Computed values

Formula & Symmetry & Case & Method & Remark & Result & lab value \\
\hline
VN & I41md & at 600 K & r2SCAN meta-GGA & - & a-axis lattice thermal conductivity 60 W m-1 K-1; κ$_{L}$ along b 60 W m-1 K-1; lattice thermal conductivity κ$_{l}$ in the c direction 43 W m-1 K-1 & - \\
ZrW$_{2}$O$_{8}$ (zirconium tungstate) & P-3m1 & - & rVV10 & doubtful: it relaxed to a cell whose proportions differ from the given one's by over 8% & mean atomic volume 16.1 Å3/atom & ZrW2O8 (P213): volume = 17.44 Å³/atom (diffraction) \\